In experiments on Zn3V2O8 (Cmce), the density is 5000 kg/m³. With DFT (r2SCAN), we obtain for Zn3V2O8 (Cmce) a density of 4.91 g/cm³, an energy above competing phases of 0 meV/atom and a cohesive energy of 4.96 eV/atom.

Calculations on Zr(BO3)F (P21/m) with hybrid DFT (HSE06) yield a volume of 13.5 Å³/atom.

Calculations on LiInGeTe4 (I-4) with r²SCAN+rVV10 yield a formation energy of -0.44 eV/atom.

Measurements on SrCl2 (Fm-3m) find a band gap of 7.5 eV. Calculations on fluorite-type strontium chloride (Fm-3m) with DFT (PBEsol) yield a computed band gap of 5.27 eV.

With hybrid DFT (HSE06), we obtain for half-Heusler LiAlSi a computed band gap of 0.51 eV.

Calculations on cubic perovskite cesium cadmium fluoride with LDA+SOC yield a mean electron effective mass of 0.39 m_e.

Calculations on B2 RuAl (Pm-3m) with DFT (r2SCAN) yield a density of states within about 0.2 eV of the Fermi level of 0.748 states/eV per atom, a mean Fermi velocity of 5.858 10⁵ m/s, a Drude plasma energy (mean over directions) of 7.980 eV and a resistivity times mean free path, ρλ (mean over directions) of 5.625 10⁻¹⁶ Ω m².

Experiment gives Cu3N (Pm-3m) a smallest direct gap of 1.79 eV (direct Tauc gap, N-rich film sputtered in pure N2 at 3.5 Pa, surface oxidised, transmission). Calculations on anti-ReO3 copper nitride with DFT (r2SCAN) yield a computed least direct gap of 0.81 eV.

With DFT (r2SCAN), we obtain for ZrMoC2 (zirconium molybdenum carbide) (P-6m2) a resistivity times mean free path, ρλ (along c) of 18.69 10⁻¹⁶ Ω m².

Calculations on ZnPtS2 (zinc platinum sulfide) (P42/mmc) with HSE06, on the structure from r²SCAN, of the electrons alone, at long wavelengths yield a refractive index in HSE06 of 2.684 and a birefringence in HSE06 of 0.050.

With DFT (r2SCAN), we obtain for Ru2B (ruthenium boride) (P63/mmc) a volume of 11.3 Å³/atom.

Calculations on SiRuGe (P4/nmm) with DFT (PBEsol) yield a density of 7.448 g/cm³, a mean distance to the nearest neighbour of 2.414 Å, a lattice constant a of 4.095 Å, a lattice constant c of 5.366 Å and a mean distance from the Si site to its 9 nearest neighbours of 2.652 Å.

With r²SCAN with the coupling to phonons, we obtain for AgTe2 (silver telluride) (Pa-3) a Sommerfeld coefficient γ in r2SCAN of 7.47 mJ/(mol K²).

Calculations on TiMo3 (Cmmm) with EAM (force field) yield a volume of 16.0 Å³/atom.

With DFT (r2SCAN), we obtain for Li3Cu5Ge4O12 (P2/m) a formation energy of -1.52 eV/atom.

Calculations on Hg2Os2O7 (Fd-3m) with DFT (r2SCAN) yield a volume of 12.4 Å³/atom.

With DFT (r2SCAN), we obtain for Hf4Zr5N9 (hafnium zirconium nitride) (I4/mmm) a density of 10.08 g/cm³, an energy above competing phases of 2 meV/atom, a cohesive energy of 7.31 eV/atom and a states at Fermi level of 0.29 per eV per atom.

Calculations on NaBeH3 perovskite with DFT (r2SCAN) yield a density of 1.58 g/cm³ and a cohesive energy of 2.49 eV/atom.

Calculations on tin(IV) fluoride (I4/mmm) (under biaxial strain of +0.8% in the (001) plane) with r²SCAN+D3(BJ) yield a mean electron effective mass of 0.57 m_e.

Calculations on CuAu-ordered GaAlAs2 (P-4m2) with evGW0 yield a computed band gap of 2.17 eV.

Calculations on LiBa4O3 (lithium barium oxide) (R-3m) with DFT (r2SCAN) yield a density of 4.65 g/cm³, an energy above competing phases of 117 meV/atom, a cohesive energy of 4.27 eV/atom and a states at Fermi level of 0.37 per eV per atom.

Calculations on GeSi2O6 (I-42d) with DFT (r2SCAN) yield a formation energy of -2.58 eV/atom.

Calculations on CsFe2F6 (cesium iron fluoride) (Imma) with hybrid DFT (HSE06) yield a net magnetic moment of 0.00 μB/atom.

With a learned potential, on slabs that it relaxed and DFT didn't, we obtain for PbErBiO4 (lead erbium bismuth oxide) (P42/m) a mean surface energy of the equilibrium shape, from slabs that a learned potential relaxed and DFT didn't of 0.75 J/m², a share of the equilibrium shape on its main form of face, from slabs that a learned potential relaxed and DFT didn't of 39 %, a flatness of the equilibrium shape, from slabs that a learned potential relaxed and DFT didn't of 1, an elongation of the equilibrium shape, from slabs that a learned potential relaxed and DFT didn't of 1.13 and a sphericity of the equilibrium shape, from slabs that a learned potential relaxed and DFT didn't of 0.93.

Experimentally, HfSiTe (P4/nmm) has a volume of 21.84 Å³/atom (diffraction). Calculations on hafnium silicon telluride (P4/nmm) with rev-vdW-DF2 yield a volume of 21.9 Å³/atom.

With r²SCAN+D4, we obtain for LuCuSeS (P21/m) a density of 6.99 g/cm³ and an energy above competing phases of 21 meV/atom.

With DFT (r2SCAN), we obtain for Sr2Pb2EuCu3O8 (P4/mmm) a volume of 14.4 Å³/atom.

Calculations on DyRh2In (Fm-3m) with DFT (PBE) yield a bulk modulus of 131 GPa.

Calculations on Ti (P6/mmm) (-1.5% biaxial strain in the (0001) plane, other dimensions held) with PET-OMat-S (machine-learned potential) yield a lowest optical phonon at the zone centre (negative if imaginary) of 78.06 cm⁻¹.

Calculations on ordered AlP0.5Sb0.5 (P-4m2) (-1.2% uniaxial deformation along [110]) with PBEsol+D3(BJ) yield an energy relative to the unstrained cell of 0.722 meV/atom and a uniaxial stress, positive in tension of -0.765 GPa.

With hybrid DFT (HSE06), we obtain for Na2SnTeO6 (P21/c) a computed least direct gap of 3.00 eV.

With DFT (PBEsol), we obtain for Sb5Te4 (C2/m) (wavelength: 633, thickness: 10) a mean absorption of a small sphere in water from 400 to 700 nm of 8.3 μm² per μm³, a mean absorption of a small sphere in water from 700 to 1350 nm of 2.2 μm² per μm³ and a mean ε2 of the transitions between bands from 800 to 2500 nm of 67.0.